| Formula | Symmetry | Case | experimental value | Functional | Remark | Result |
|---|---|---|---|---|---|---|
| BaLaAlO$_{4}$ | P2$_{1}$2$_{1}$2$_{1}$ | at 300 K | - | DFT-r2SCAN | - | lattice thermal conductivity 2.2 W/(m K); isotopically pure lattice thermal conductivity 2.2 W/(m K); lattice thermal conductivity in 100 nm grains 1.7 W/(m K); lattice thermal diffusivity 1.0 mm²/s; isochoric heat capacity 2.20 MJ/(m³ K); heat capacity weighted anharmonic linewidth percent of frequency 2.7 |
| AuF | Pnma | at 600 K | - | r2SCAN+rVV10 | - | lattice thermal conductivity (a) 1.3 W/(m K); lattice thermal conductivity (b) 9.6 W/(m K); lattice thermal conductivity (c) 0.93 W/(m K) |
| Y2Be2FeSi2O10 | P21/c | at 600 K | - | r2SCAN+U | - | lattice thermal conductivity (a) 3.5 W/(m K); lattice thermal conductivity (b) 3.4 W/(m K); lattice thermal conductivity (c) 3.7 W/(m K) |
| MgV2O2F6 | P1 | at 300 K | - | r2SCAN+U | - | lattice thermal conductivity 3.4 W/(m K); isotopically pure lattice thermal conductivity 3.4 W/(m K); lattice thermal conductivity in 100 nm grains 2.7 W/(m K); lattice thermal diffusivity 1.4 mm²/s; isochoric heat capacity 2.40 MJ/(m³ K); heat capacity weighted anharmonic linewidth percent of frequency 2.9 |
| Mg3ZnO4 | Cmmm | at 300 K | - | DFT-r2SCAN | - | lattice thermal conductivity 19 W/(m K); isotopically pure lattice thermal conductivity 20 W/(m K); lattice thermal conductivity in 100 nm grains 11 W/(m K); lattice thermal diffusivity 5.6 mm²/s; isochoric heat capacity 3.38 MJ/(m³ K); heat capacity weighted anharmonic linewidth percent of frequency 1.5 |
| FeTh$_{2}$Se$_{5}$ | C2/c | at 600 K | - | DFT-r2SCAN | - | lattice thermal conductivity (a) 0.74 W/(m K); lattice thermal conductivity (b) 0.62 W/(m K); lattice thermal conductivity (c) 0.85 W/(m K) |
| SrSi$_{2}$O$_{5}$ | Cmce | at 600 K | - | DFT-r2SCAN | - | lattice thermal conductivity 3.4 W/(m K); isotopically pure lattice thermal conductivity 3.5 W/(m K); lattice thermal conductivity in 100 nm grains 3.0 W/(m K); lattice thermal diffusivity 0.97 mm²/s; isochoric heat capacity 3.54 MJ/(m³ K); heat capacity weighted anharmonic linewidth percent of frequency 3.3 |
| Cu2GaAlS4 | I-42m | at 600 K | - | DFT-r2SCAN | - | lattice thermal conductivity 4.0 W/(m K); isotopically pure lattice thermal conductivity 4.0 W/(m K); lattice thermal conductivity in 100 nm grains 2.2 W/(m K); lattice thermal diffusivity 1.8 mm²/s; isochoric heat capacity 2.17 MJ/(m³ K); heat capacity weighted anharmonic linewidth percent of frequency 5.7 |
| Cu$_{7}$Ag | Fm$\bar{3}$m | at 600 K | - | DFT-r2SCAN | metallic, and in good metals electrons carry most of the heat; by r2SCAN, their part is 340 W/(m K) at 300 K; the lattice part leaves out scattering by electrons, so may be too high | lattice thermal conductivity 2.3 W/(m K); isotopically pure lattice thermal conductivity 2.3 W/(m K); lattice thermal conductivity in 100 nm grains 2.1 W/(m K); lattice thermal diffusivity 0.68 mm²/s; isochoric heat capacity 3.34 MJ/(m³ K); heat capacity weighted anharmonic linewidth percent of frequency 5.6 |
| Ga4SnSb2Te | I-42m | at 300 K | - | r2SCAN+rVV10 | - | lattice thermal conductivity (a) 15 W/(m K); lattice thermal conductivity (b) 15 W/(m K); lattice thermal conductivity (c) 13 W/(m K) |
| Mg3WN3 | Cmcm | at 600 K | - | DFT-r2SCAN | - | lattice thermal conductivity 5.4 W/(m K); isotopically pure lattice thermal conductivity 5.4 W/(m K); lattice thermal conductivity in 100 nm grains 3.8 W/(m K); lattice thermal diffusivity 1.6 mm²/s; isochoric heat capacity 3.33 MJ/(m³ K); heat capacity weighted anharmonic linewidth percent of frequency 3.1 |
| InSbSe | Pm | at 600 K | - | r2SCAN+rVV10 | - | lattice thermal conductivity (a) 0.92 W/(m K); lattice thermal conductivity (b) 2.9 W/(m K); lattice thermal conductivity (c) 0.46 W/(m K) |
| NdBi$_{2}$O$_{4}$Br | P4/mmm | at 600 K | - | DFT-r2SCAN | - | lattice thermal conductivity (a) 4.0 W/(m K); lattice thermal conductivity (b) 4.0 W/(m K); lattice thermal conductivity (c) 0.70 W/(m K) |
| Cu$_{2}$Cr$_{3}$GeS$_{8}$ | R$\bar{3}$m | at 600 K | - | DFT-r2SCAN | metallic, and in good metals electrons carry most of the heat; the lattice part leaves out scattering by electrons, so may be too high | lattice thermal conductivity (a) 6.0 W/(m K); lattice thermal conductivity (b) 6.0 W/(m K); lattice thermal conductivity (c) 5.8 W/(m K) |
| Mn$_{3}$Si$_{2}$Te$_{6}$ | P$\bar{3}$1c | at 300 K | thermal conductivity 1.76 W/(m K) (in the basal plane, 300 K, PPMS four-probe thermal transport) | r2SCAN+rVV10 | - | lattice thermal conductivity (a) 1.5 W/(m K); lattice thermal conductivity (b) 1.5 W/(m K); lattice thermal conductivity (c) 1.1 W/(m K) |
| VW$_{4}$Se$_{10}$ | R3m | at 300 K | - | r2SCAN+rVV10 | - | lattice thermal conductivity 37 W/(m K); isotopically pure lattice thermal conductivity 40 W/(m K); lattice thermal conductivity in 100 nm grains 14 W/(m K); lattice thermal diffusivity 20 mm²/s; isochoric heat capacity 1.86 MJ/(m³ K); heat capacity weighted anharmonic linewidth percent of frequency 0.34 |
| ordered inverse spinel Mg$_{2}$MnO$_{4}$ | - | at 300 K | - | r2SCAN+U | - | lattice thermal conductivity (a) 25 W/(m K); lattice thermal conductivity (b) 25 W/(m K); lattice thermal conductivity (c) 27 W/(m K) |
| BaCuTiS3 | Cmcm | at 300 K | - | DFT-r2SCAN | - | lattice thermal conductivity (a) 3.9 W/(m K); lattice thermal conductivity (b) 2.6 W/(m K); lattice thermal conductivity (c) 2.9 W/(m K) |
| Ba3LaScS6 | R-3c | at 300 K | - | r2SCAN+rVV10 | - | lattice thermal conductivity (a) 1.8 W/(m K); lattice thermal conductivity (b) 1.8 W/(m K); lattice thermal conductivity (c) 2.6 W/(m K) |
| Ba$_{3}$SmInS$_{6}$ | R$\bar{3}$c | at 600 K | - | r2SCAN+rVV10 | - | lattice thermal conductivity 1.1 W/(m K); isotopically pure lattice thermal conductivity 1.1 W/(m K); lattice thermal conductivity in 100 nm grains 0.88 W/(m K); lattice thermal diffusivity 0.70 mm²/s; isochoric heat capacity 1.52 MJ/(m³ K); heat capacity weighted anharmonic linewidth percent of frequency 6.2 |
| Cs3Mo2Br9 | P63/mmc | at 300 K | - | r2SCAN+U+rVV10 | - | lattice thermal conductivity 0.42 W/(m K); isotopically pure lattice thermal conductivity 0.43 W/(m K); lattice thermal conductivity in 100 nm grains 0.37 W/(m K); lattice thermal diffusivity 0.35 mm²/s; isochoric heat capacity 1.20 MJ/(m³ K); heat capacity weighted anharmonic linewidth percent of frequency 4.5 |
| Na2O | Fm-3m | at 300 K | - | DFT-r2SCAN | - | lattice thermal conductivity 9.9 W/(m K); isotopically pure lattice thermal conductivity 9.9 W/(m K); lattice thermal conductivity in 100 nm grains 7.5 W/(m K); lattice thermal diffusivity 3.8 mm²/s; isochoric heat capacity 2.65 MJ/(m³ K); heat capacity weighted anharmonic linewidth percent of frequency 4.6 |
| AgCd$_{2}$AlS$_{4}$ | I$\bar{4}$2m | at 300 K | - | DFT-r2SCAN | - | lattice thermal conductivity 2.2 W/(m K); isotopically pure lattice thermal conductivity 2.2 W/(m K); lattice thermal conductivity in 100 nm grains 1.2 W/(m K); lattice thermal diffusivity 1.4 mm²/s; isochoric heat capacity 1.61 MJ/(m³ K); heat capacity weighted anharmonic linewidth percent of frequency 2.5 |
| Cu2BeSiS4 | I-42m | at 600 K | - | DFT-r2SCAN | - | lattice thermal conductivity (a) 4.7 W/(m K); lattice thermal conductivity (b) 4.7 W/(m K); lattice thermal conductivity (c) 4.0 W/(m K) |